Simulation summary

Ag2CrO4 (space group Fddd); r²SCAN; zz component of the Ag electric-field-gradient tensor in its principal axis system: 9.85 ×10²¹ V/m²; asymmetry parameter of the electric field gradient at Ag: 0.79; zz component of the Cr electric-field-gradient tensor in its principal axis system: 0.49 ×10²¹ V/m²; asymmetry parameter of the electric field gradient at Cr: 0.66; abs(C_Q) for Cr: 1.79 MHz; highest NQR transition frequency for Cr: 0.956 MHz; vs observed: Ag2CrO4 (Pnma): field gradient asymmetry 0.28 (for Cr, at 295 K, by nuclear magnetic resonance), quadrupole coupling 4.1 MHz (for Cr, for ⁵³Cr, at 295 K, by nuclear magnetic resonance)